Computed values

Formula, Symmetry, Case, Method, Remark, Result, observed
ZnN2F2, C2/m, -, HSE06+D3(BJ), -, volume 14.2 Å³ per atom, -
Sr3ScP3, P21/c, "interstitial H, in the growth that favours it most", r2SCAN+rVV10 with HSE06 band edges, -, formation energy with Fermi level in mid gap 1.21 eV, -
yttrium zirconium antimonide YZrSb, I4/mmm, -, r2SCAN+rVV10, -, net spin moment (with spin-orbit coupling) 0.20 μB per formula unit, -
tetragonal GeP, -, -, PET-OMAD-S (machine-learned potential), -, volume 17.5 Å³ per atom, "GeP (C2/m): volume 20.75 Å³/atom (90 K, diffraction)"
Zr2CoRu intermetallic, P4/mmm, -, r2SCAN + SOC, -, spin magnetisation 0.18 T, -
barium strontium rhodium oxide BaSrRhO3, C2/m, at 300 K, DFT (r2SCAN), "metallic, and in good metals electrons carry most of the heat; the lattice part leaves out scattering by electrons, so may be too high", lattice thermal conductivity within one 100 nm grain (a) 2.8 W/(m K); lattice thermal conductivity within one 100 nm grain (b) 5.4 W/(m K); lattice thermal conductivity within one 100 nm grain (c) 2.6 W/(m K), -
magnesium tin oxide Mg6SnO8, Fm-3m, "O self-interstitial (O(i)), in the growth that favours it most", r2SCAN with HSE06 band edges, "further charges may be stable; The perfect crystal gains by a distortion that a defect or a carrier set off in another calculation, so it is probably unstable at 0 K, and these numbers are for the undistorted form", formation energy with Fermi level in mid gap 3.05 eV, -
strontium calcium oxide SrCaO2, P4/mmm, -, "PBEsol, with HSE06's band energies", -, "acoustic phonons' share of the electrons' resistance, to the nearest 5% 0.00 %; momentum relaxation time of electrons 13 fs; electron mobility from full matrix elements, along the best axis 40 cm²/(V s); size of the Seebeck coefficient with 10¹⁸ electrons per cm³, by that model 470 μV/K; electrons' density-of-states mass on HSE06's bands 1.17 mₑ; electron mobility in the basal plane, where the crystal is tetragonal, trigonal or hexagonal 40 cm²/(V s)", -
ZrMnRu2 intermetallic, P4/mmm, -, DFT (r2SCAN), -, field gradient Vzz (Zr) 1.13 ×10²¹ V/m²; field gradient's asymmetry (Zr) 0.00; quadrupole coupling size (Zr) 4.79 MHz; highest NQR line (Zr) 1.44 MHz; field gradient Vzz (Mn) -0.10 ×10²¹ V/m²; field gradient's asymmetry (Mn) 0.00, -
Ca3HfAs2F4, P-3m1, (0001) surface, DFT (r2SCAN), -, surface energy 0.51 J/m², -
Ba2Pd9Sb3, C2/c, (10-1) surface, DFT (PBEsol), -, work function 3.24 eV, -
C2H7CuNO6P2, P21/c, -, r2SCAN+rVV10, -, mean spins with what they induce (Cu) 1 μB, -
Sr2VO4Cl, Pbcm, -, DFT (r2SCAN), -, energy above hull 0.0 meV/atom; cohesive energy 5.74 eV/atom; density 3.83 g/cm³, -
lithium thallium manganese bromide LiTlMnBr6, P312, -, r2SCAN+U+rVV10, -, electron density of states mass 0.25 m_e; effective density of conduction states at 300 K 3.2e+18 per cm³; distance to the next conduction band of its spin 0.57 eV; hole mass 1.2 m_e; hole density of states mass 2.8 m_e; effective density of valence states at 300 K 1.2e+20 per cm³, -
K2ScAlV8Si15O46, P1, -, r2SCAN+U+rVV10, the magnetic order is undecided, largest atomic moment 1.57 μB; magnetisation 0.04 T; lead of parallel spins over the best other order -9 meV per magnetic atom, -
In2Se2S, Cc, -, G0W0 with spin-orbit coupling, -, theoretical band gap 2.15 eV, -
C6H12N10O3, P-1, -, r2SCAN+rVV10 shifted to the HSE06 gap, -, refractive index at 589 nm (at 35° from b) 1.51; refractive index at 589 nm (at 33° from a) 1.71; refractive index at 589 nm (at 34° from c) 1.83, -
bismuth aluminum selenide BiAlSe2, C2/c, -, r2SCAN+rVV10, -, "band centre from the Fermi level (filled shells, Se 4p) -3.13 eV", -
CsCo2F6, I41/amd, -, r2SCAN+U, -, quadrupole coupling size (Co) 117 MHz; highest NQR line (Co) 24.0 MHz, -
Mg2MnHf3Ir6 intermetallic, Immm, -, hybrid DFT (HSE06), -, magnetic moment 0.42 μB per atom, -
Y6FeSi2S14, P3, -, Boltzmann equation in r2SCAN, -, "share of the lattice thermal conductivity that is tunnelling between modes at 300 K by the Boltzmann equation in r2SCAN 30.81 %; mean width of the phonons, as a share of their frequency, in r2SCAN at 300 K 4.0 %", -
zirconium titanium telluride ZrTi3Te12, Cm, -, r2SCAN+D3(BJ), -, density 6.616 g/cm³; mean distance to the nearest neighbour 2.821 Å; lattice constant a 11.74 Å; lattice constant b 7.600 Å; lattice constant c 10.89 Å; β of the conventional cell 114.2 °, -
WMoGa intermetallic, I4mm, -, PET-OMat-S (machine-learned potential), -, lowest optical phonon at the zone centre (negative if imaginary) 144.4 cm⁻¹, -
Ba4SrAu4 intermetallic, C2/m, -, DFT (r2SCAN), -, plasma frequency 2.56 eV; rms Fermi velocity 3.84 ×10⁵ m/s; resistivity times mean free path 30.5 ×10⁻¹⁶ Ω m²; lowest plasma frequency 2.44 eV; highest plasma frequency 2.62 eV; resistivity times mean free path along best axis 29.2 ×10⁻¹⁶ Ω m², -
KThO(AsO4), C2/c, -, DFT (r2SCAN), -, electron effective mass 0.55 electron masses, -
skutterudite CoP3, -, "H interstitial (H(i)), in the growth that favours it most", r2SCAN with HSE06 band edges, further charges may be stable, formation energy with Fermi level in mid gap 2.14 eV, -
HfNiSiAs, P4/nmm, -, MACE-MPA-0 (machine-learned potential), -, elastic constant C44 97.46 GPa; Poisson's ratio (Hill average) 0.281; longitudinal speed of sound in a polycrystal 5.036 km/s; transverse speed of sound in a polycrystal 2.781 km/s; elastic Debye temperature 369.1 K, -
indium gallium sulfide InGaS3, P61, -, DFT (r2SCAN), -, mean phonon frequency (In) 118 cm-1; mean phonon frequency (Ga) 182 cm-1; mean phonon frequency (S) 251 cm-1, -
Na2S4O6·2H2O, C2, -, DFT (r2SCAN), -, electronic permittivity 2.54; ionic permittivity 2.34; refractive index 1.59; birefringence 0.137; reflectance below the gap 0.052; electronic polarisability 19.4 Å³ per formula unit, -
CrB-type ScGa (010), -, terminated by Sc over Ga, DFT (r2SCAN), -, work function 3.27 eV, -
lanthanum aluminum germanide La3AlGe3, Imm2, -, DFT (r2SCAN), -, shear modulus 42.1 GPa; Young's modulus 105 GPa; Poisson ratio 0.25; density 6.10 g/cm³; hydrostatic bulk modulus 68.2 GPa; universal anisotropy index 0.61, -
BiSb3Te6, Cm, -, r2SCAN+rVV10 and r2SCAN, -, elastic constant (C44) 30.1 GPa; elastic constant (C55) 23.1 GPa; elastic constant (C66) 18.4 GPa; elastic constant (C15) -3.4 GPa; elastic constant (C25) 10.6 GPa; elastic constant (C35) -11.5 GPa, -